Within r2SCAN with HSE06 band edges, a substitutional N impurity at the Se site (N(Se)) in La3AgSiSe7 in P6_3 (Wyck. 6c, x/a = 0.11, y/b = 0.59, z/c = 0.72) (remark: further charges may be stable) is found to have a transition level (-/+) above Ev of 0.34 eV and a transition level (-/+) below Ec of 2.02 eV. Within r2SCAN, antimony-121 Mössbauer spectra of Ag2FeSbO6 in P2_1/c is found to have a Sb isomer shift relative to InSb of 7.51 mm/s, an eQV_zz(Sb) of -3.21 mm/s, a zz component of the Sb electric-field-gradient tensor in its principal axis system of 7.32 ×10²¹ V/m² and an electric field gradient asymmetry η at the antimony nucleus of 0.57. Within r2SCAN, YRu2SiC in Cmcm is found to have an imaginary part of the interband dielectric function at 3 eV of 16 and an imaginary part of the interband dielectric function at 5 eV of 8.9. Within HSE12s, Zr4GeSi in P4/mcc is found to have a mean density of states in a window of roughly ±0.4 eV centred on EF of 0.415 states/eV per atom. MgIn2Te4 in I422 (at 4 GPa) was studied in PBEsol, where its reflectivity R(λ = 589 nm) equals 52.00 %, its real refractive index (589 nm) equals 4.678, its 589 nm extinction coefficient equals 2.597, its real refractive index (193 nm) equals 1.188 and its 193 nm extinction coefficient equals 2.359. Within PBEsol, Pb3Zr2HfO9 in P3m1 is found to have a calculated bandgap of 3.00 eV. VCoIr6 in P4/mmm was studied in r2SCAN, where its zz component of the V electric-field-gradient tensor in its principal axis system equals -0.41 ×10²¹ V/m², its electric field gradient asymmetry η at the vanadium nucleus equals 0.00, its modulus of the vanadium nuclear quadrupole coupling e²Qq/h equals 0.521 MHz, its highest zero-field quadrupole resonance frequency of the V nuclei equals 0.112 MHz and its electric field gradient asymmetry η at the cobalt nucleus equals 0.00. IrPTe in P2_13 was studied in r2SCAN, where its 11 component of the elastic stiffness tensor in Voigt notation equals 365 GPa, its 12 component of the elastic stiffness tensor in Voigt notation equals 69.8 GPa and its 44 component of the elastic stiffness tensor in Voigt notation equals 95.0 GPa. Ba2SrI6 in P-62m (+0.8% uniaxial strain along [11-20]) was studied in r2SCAN, where its cell volume per atom equals 41.1 Å3/atom. Within r2SCANh, Cu16InAl15Se16S16 in C2 is found to have a calculated bandgap of 2.42 eV. Within r2SCAN, Sc4V2Al3C3 in C2/c is found to have an occupation n_3d per Sc atom of 1.8, a band center ε_3d − EF of occupied Sc states of -2.16 eV, an occupation n_3d per V atom of 3.8, a band center ε_3d − EF of occupied V states of -2.23 eV, an occupation n_3p per Al atom of 2.4 and a band center ε_3p − EF of occupied Al states of -2.45 eV. Within PBEsol, Ba2FePtN in P4/mmm (pressure: 4 GPa) is found to have a total magnetic moment per atom of 0.00 Bohr magnetons per atom. BiCrSnO6 in P4_2nm was studied in r2SCAN+U, where its modulus of the chromium nuclear quadrupole coupling e²Qq/h equals 4.55 MHz, its highest zero-field quadrupole resonance frequency of the Cr nuclei equals 2.34 MHz, its zz component of the Sn electric-field-gradient tensor in its principal axis system equals -6.09 ×10²¹ V/m² and its electric field gradient asymmetry η at the tin nucleus equals 0.93. gallium antimonide-I was studied in PBEsol, where its Voigt–Reuss–Hill shear modulus equals 31.00 GPa, its E_Hill equals 77.55 GPa, its C11 equals 81.22 GPa, its C12 equals 37.22 GPa, its C44 equals 39.01 GPa and its Poisson's ratio (Hill) equals 0.251. Experiment gives GaSb (F-43m) a shear modulus of 34.2 GPa (isotropic average of measured elastic constants), a Young's modulus of 76 GPa (sphalerite), a C11 of 88.3 GPa (zincblende, 300 K), a C12 of 40.3 GPa (cubic), a C44 of 43.3 GPa (single crystal, 298 K, adiabatic) and a Poisson's ratio of 0.248 (isotropic average of measured elastic constants). Within DD-RSH-CAM, a substitutional Ba impurity at the K site (Ba(K)) in KNaTe in Pnma (remark: further charges may be stable) is found to have a donor level (0/+) above Ev of 3.74 eV and a donor level (0/+) below Ec of 0.06 eV. HfZrGe2 in Pmc2_1 was studied in r2SCAN, where its 44 component of the elastic stiffness tensor in Voigt notation equals 76.9 GPa, its 55 component of the elastic stiffness tensor in Voigt notation equals 129 GPa and its 66 component of the elastic stiffness tensor in Voigt notation equals 46.1 GPa.